Calculated properties

At the Boltzmann equation in the hybrid HSE06 level, LuSnSbO6 (P312) (temperature: 300) shows an orientationally averaged κ$_{ph}$ at T = 300 K from the BTE with HSE06 force constants of 13.48 W m-1 K-1, a lowest directional lattice thermal conductivity at 300 K from the Boltzmann transport equation with HSE06 of 11.75 W m-1 K-1, a κ$_{L}$,max/κ$_{L}$,min at 300 K (HSE06, BTE) of 1.22, an average fractional linewidth Γ/ω at T = 300 K from the HSE06 phonon BTE of 0.87 % and an off-diagonal share of the lattice thermal conductivity at 300 K in an HSE06 BTE calculation of 1.17 %. According to Boltzmann equation in the hybrid HSE06+D3, zinc-blende GaP (F-43m) (temperature: 300) has an orientationally averaged κ$_{ph}$ at T = 300 K from the BTE with HSE06 force constants of 127.25 W m-1 K-1, a lowest directional lattice thermal conductivity at 300 K from the Boltzmann transport equation with HSE06 of 127.25 W m-1 K-1, a κ$_{L}$,max/κ$_{L}$,min at 300 K (HSE06, BTE) of 1.00, an average fractional linewidth Γ/ω at T = 300 K from the HSE06 phonon BTE of 0.30 % and an off-diagonal share of the lattice thermal conductivity at 300 K in an HSE06 BTE calculation of 0.00 %. In experiments on GaP (F-43m), the thermal conductivity is 110 W/(m K) (300 K).